{"compound": "tetragonal Li₂CoSiO₄", "space_group": "I4̄, #82", "method": "r2SCAN+U", "volume [Å³/atom]": 10.3}
{"compound": "rhombohedral RbLaO₂", "space_group": "R3̄m, #166", "system": "at 2.5 GPa", "measured": "RbLaO2 (R-3m) at ambient pressure: volume = 19.82 Å³/atom (diffraction)", "method": "LDA", "volume [Å³/atom]": 18.3}
{"compound": "antifluorite Li₂Te", "space_group": "Fm3̄m, #225", "measured": "volume = 22.93 Å³/atom (diffraction)", "method": "PBEsol", "volume [Å³/atom]": 22.3}
{"compound": "hexagonal ScAuGe", "space_group": "P6₃mc, #186", "system": "at 10 GPa", "measured": "ScAuGe (P63mc) at ambient pressure: volume = 18.34 Å³/atom (diffraction)", "method": "PBE", "volume [Å³/atom]": 17.5}
{"compound": "hexagonal LiBH₄", "space_group": "P6₃, #173", "method": "r2SCAN", "volume [Å³/atom]": 8.2}
{"compound": "triclinic NaScSbBr₇", "space_group": "P1̄, #2", "method": "r2SCAN+rVV10", "volume [Å³/atom]": 32.2}
{"compound": "ZrNi2Si2", "space_group": "Fmmm", "measured": "ZrNi2Si2 (I4/mmm): volume = 13.61 Å³/atom (diffraction)", "method": "LDA", "volume [Å³/atom]": 13.1}
{"compound": "orthorhombic NaHfF₅", "space_group": "Cmcm, #63", "method": "r2SCAN", "volume [Å³/atom]": 14.3}
{"compound": "Li3YNiSi2", "space_group": "P4/nmm", "method": "PBE", "volume [Å³/atom]": 17.1}
{"compound": "hexagonal AlB₃N₄", "space_group": "P6̄m2, #187", "system": "at 1.5 GPa", "method": "MACE-MPA-0+D3(BJ) (machine-learned potential)", "volume [Å³/atom]": 10.2}
{"compound": "rock-salt HfN", "space_group": "Fm-3m", "system": "at 10 GPa", "measured": "HfN (Fm-3m) at ambient pressure: volume = 11.53 Å³/atom (diffraction)", "method": "r2SCAN", "volume [Å³/atom]": 11.2}
{"compound": "Al4Sb3P", "space_group": "P-43m", "method": "PBEsol", "volume [Å³/atom]": 26.8}